Simulation summary

1. Zn$_2$Sc$_2$S$_5$ (space group Cm): r2SCAN+rVV10 atomic volume 20.3 A^3/atom
2. Ti$_2$Nb$_2$Cr$_6$CoNi (space group P2/m): r2SCAN+rVV10 atomic volume 13.1 A^3/atom
3. MgAl$_2$GeN$_4$ (space group Pmn2$_1$): hybrid DFT (HSE06) computed band gap 4.87 eV
4. Pb(111) on a V$_2$C(110) (ζ-Fe2N type) substrate: r2SCAN+rVV10 ideal work of separation 2.20 J/m2, work of adhesion (capped at twice the metal surface energy) 0.93 J/m2, θ$_c$ 0 degrees, vertical distance across the interface 1.89 angstrom
5. AgInSbSe$_4$ (space group Imma): r2SCAN+rVV10 total DOS at the Fermi energy calculated with SOC 0.37 per eV per atom
6. tetragonal TiAlN$_2$(001) [rock salt (100)] deposited on fcc Al(100): r2SCAN+rVV10 ideal work of separation 1.81 J/m2, d$_{min}$ (film–substrate) 2.15 angstrom, ΔΦ (TiAlN$_2$ relative to Al) -2.67 eV
7. Sr$_3$Pd$_2$Pt$_7$ (space group R$\bar{3}$m): DFT (r2SCAN) DOS(E$_F$) 0.53 per eV per atom
8. X2-Y2SiO5 (space group C2/c): DFT (r2SCAN) ρ$_{calc}$ 4.43 g/cm^3, energy relative to competing phases -36 meV atom⁻¹, cohesive energy 7.04 eV/atom; vs experimental value: density 4.54 g/cm³
9. ZnPtF$_6$ (space group R$\bar{3}$), Pt antisite on the Zn site (Pt$_{\mathrm{Zn}}$): r2SCAN with HSE06 band edges (remark: further charges may be stable) ε(2+/1+) − E$_v$ 0.97 eV, E$_c$ − ε(2+/1+) 3.39 eV, ε(1+/0) − E$_v$ 2.08 eV, E$_c$ − ε(1+/0) 2.28 eV
10. cubic yttria (space group Ia$\bar{3}$), F–vacancy complex (F$_{\mathrm{O}}$–V$_{\mathrm{O}}$): PBE0 (remark: F_O–v_O(-1) has rearranged away from the named sites) ε(0/1-) − E$_v$ 5.54 eV, ε(1-/2-) − E$_v$ 5.87 eV
11. Zr$_2$MnPt (space group P4/mmm): DFT (r2SCAN) total DOS at the Fermi energy calculated with SOC 0.71 per eV per atom, cohesion energy calculated with SO coupling 5.44 eV/atom
12. Pt5CdP (space group P4/mmm): DFT (PBEsol) phonon contribution to the basal-plane electrical resistivity at 300 K 14.68 μΩ-cm, phonon-induced electrical resistivity in the c direction at 300 K 16.68 μΩ-cm, dimensionless electron–phonon coupling λ$_{el}$-ph 0.248, electron MFP at 300 K 12.20 nm
13. Ba$_2$CuAsO (space group P2$_1$/m): r2SCAN+rVV10 centroid of the Ba-projected phonon DOS 91 cm-1, centroid of the Cu-projected phonon DOS 140 cm-1, centroid of the As-projected phonon DOS 138 cm-1, centroid of the O-projected phonon DOS 264 cm-1
14. Ba$_5$Ga$_6$O$_{14}$ (space group Cmc2$_1$): hybrid DFT (HSE06) computed band gap 4.57 eV
15. Nb$_2$GaB (space group P6$_3$/mmc): DFT (r2SCAN) unsigned quadrupole coupling constant (QCC) of Ga 56.4 MHz, highest Ga NQR frequency 28.2 MHz, B-site V$_{zz}$ 0.01 ×10²¹ V/m²
16. Ca$_3$CdSe$_4$ (space group Pm$\bar{3}$m): r2SCAN+rVV10 total magnetic moment per atom 0.00 μB per atom
17. Ta4Fe4Si7 (space group I4/mmm): DFT (r2SCAN) rms atomic displacement of tantalum per Cartesian direction at 298 K 0.055 angstrom, rms atomic displacement of iron per Cartesian direction at 298 K 0.055 angstrom, rms atomic displacement of silicon per Cartesian direction at 298 K 0.064 angstrom
18. ScHf$_2$Sn$_2$ (space group P4/mbm): DFT (r2SCAN) formation energy from the elements -0.41 eV/atom
19. Na6UMo4O18 (space group P-1): DFT (r2SCAN) atomic volume 15.0 A^3/atom; vs experimental value: volume 14.95 Å³/atom (diffraction)
20. Sc$_3$TiPt$_{12}$ (space group P4/mmm): DFT (r2SCAN) (remark: metallic, and in good metals electrons carry most of the heat) bulk modulus divided by modulus of rigidity 2.22, longitudinal wave velocity 4.66 km/s, shear sound velocity 2.47 km/s, Debye-averaged speed of sound 2.76 km/s, Debye temperature θ$_D$ 330 K, minimum lattice thermal conductivity κ$_{min}$ 0.86 W/(m·K)
21. Ag$_2$ZnAl$_2$ (space group C2/c): DFT (r2SCAN) Al-site V$_{zz}$ 1.08 ×10²¹ V/m², η of the EFG at Al 0.95, unsigned quadrupole coupling constant (QCC) of Al 3.83 MHz, highest Al NQR frequency 1.02 MHz
22. 4H-silicon carbide, Ta hopping between interstitial positions, charge state 0, unpaired electrons: 1: RPA+ on r2SCAN's orbitals (remark: The program warned of lost_moment; this method missed its lab check) E$_m$ in the (0 0 1) plane 1.88 eV
23. Zr$_{24}$Al$_6$C$_{18}$F (space group P$\bar{6}$2m), spin-paired calculation: DFT (r2SCAN) atomic volume 15.0 A^3/atom
24. TbCuPb (space group P6$_3$mc): DFT (r2SCAN) PDOS(E$_F$) of terbium 5d orbitals per eV per atom of Tb 0.23, PDOS(E$_F$) of copper 3d orbitals per eV per atom of Cu 0.033, PDOS(E$_F$) of lead 6s orbitals per eV per atom of Pb 0.003, PDOS(E$_F$) of lead 6p orbitals per eV per atom of Pb 0.072
25. LaSb5O12 (space group R-3m), Cl on O's site, site 18h at 0.13 0.87 0.72: DD-RSH-CAM ε(1+/1-) − E$_v$ 4.26 eV, E$_c$ − ε(1+/1-) 1.53 eV
26. Ta$_2$PdSe$_6$ (space group C2/m): r2SCAN + SOC (remark: The undoped crystal's own electrons and holes change the coefficient by 10 μV/K or more up to 10²⁰ per cm³ at 300 K, up to 10²⁰ at 600 K and up to 10²¹ at 900 K, and the second set's often at heavier doping and lower temperature too. Those values, of which some even have their sign reversed, hang on the overlap, and on giving electrons and holes the same relaxation time. r2SCAN can close a real gap) undoped electrical conductivity normalised by relaxation time τ (third principal axis, 300 K) 1.5 ×10¹⁸ per Ω m s, undoped electrical conductivity normalised by relaxation time τ (third principal axis, 600 K) 1.6 ×10¹⁸ per Ω m s, undoped electrical conductivity normalised by relaxation time τ (third principal axis, 900 K) 1.8 ×10¹⁸ per Ω m s
27. ordered PbS$_{0.2}$Se$_{0.4}$Te$_{0.4}$ (space group R$\bar{3}$m): DFT (PBEsol) wavenumber of the lowest-lying optical phonon at the Brillouin zone centre (negative if imaginary) 29.19 cm-1, directionally averaged lattice thermal conductivity κ$_L$ at 300 K 1.070 W/(m·K), κ$_L$ (⊥ c, 300 K) 1.069 W/(m·K), c-axis phonon thermal conductivity κ$_{ph}$ at T = 300 K 1.071 W/(m·K), directionally averaged lattice thermal conductivity at 300 K without isotope scattering 1.072 W/(m·K)
28. lithium hafnate (space group C2/c), n-type carriers: r2SCAN + SOC Seebeck coefficient α for a doping density of 1e+18/cm³ at 300 K -478 μV/K, Seebeck coefficient α for a doping density of 1e+19/cm³ at 300 K -283 μV/K, Seebeck coefficient α for a doping density of 1e+20/cm³ at 300 K -118 μV/K, Seebeck coefficient α for a doping density of 1e+21/cm³ at 300 K -56 μV/K
29. CsKGeSeS$_2$ (space group C2/m): r2SCAN + SOC energy separation of the spin-split valence bands 0.00 meV, VB spin-splitting coefficient α 0.00 eV Å, spin-orbit-induced spin splitting in the conduction band 0.00 meV, conduction band spin splitting parameter α$_c$ 0.00 eV Å
30. VIr (space group Cmmm): DFT (r2SCAN) minimum V–Ir interatomic distance 2.54 angstrom, shortest V–V distance 2.59 angstrom
31. TiTa$_2$Nb$_2$ (space group C2/m): DFT (r2SCAN) unsigned quadrupole coupling constant (QCC) of Ta 184 MHz, highest Ta NQR frequency 38.5 MHz, Nb-site V$_{zz}$ 0.45 ×10²¹ V/m², η of the EFG at Nb 0.71, unsigned quadrupole coupling constant (QCC) of Nb 3.47 MHz, highest Nb NQR frequency 0.554 MHz
32. cobalt antimonate (space group P4$_2$/mnm): r2SCAN+U distance to the convex hull 0.0 meV atom⁻¹, ρ$_{calc}$ 6.50 g/cm^3, spin-orbit-corrected formation energy per atom -1.626 eV/atom